Simulation summary

orthorhombic CGeSi2 (Fmm2, orthorhombic), [001] axis strained uniaxially by -2.4% by DFT (r2SCAN) (remark: without LO-TO splitting) => highest zone-center phonon 698 cm-1
trigonal Au2Pt3 (P-3m1, trigonal), +2% (11-20) biaxial strain by DFT (PBEsol) (remark: without LO-TO splitting) => highest zone-center phonon 149 cm-1
γ-O2Te (P212121, orthorhombic) by DFT (r2SCAN) (remark: without LO-TO splitting) => highest zone-center phonon 812 cm-1 [experiment: O2Te (P43212): highest zone-centre phonon 786 cm⁻¹ (single crystal, 85 K, Raman scattering)]
MgMnCo2 (P4/mmm), -2.25% biaxial strain in the (001) plane by DFT (r2SCAN) (remark: without LO-TO splitting) => highest zone-center phonon 302 cm-1
trigonal BaBi2Ca2 (P-3m1, trigonal) by DFT (r2SCAN) (remark: without LO-TO splitting) => highest zone-center phonon 173 cm-1
orthorhombic BiMoN3 (Cmcm, orthorhombic), -2% (001) biaxial strain by hybrid DFT (HSE06) (remark: without LO-TO splitting) => highest zone-center phonon 933 cm-1
rhombohedral CoO3Ti (R-3, rhombohedral) by optB86b-vdW (remark: without LO-TO splitting) => highest zone-center phonon 646 cm-1 [experiment: highest zone-centre phonon 693 cm⁻¹ (ilmenite, single crystal, 300 K, polarized Raman scattering)]
CsHSO4 (P21/c) by DFT (r2SCAN) (remark: without LO-TO splitting) => highest zone-center phonon 3013 cm-1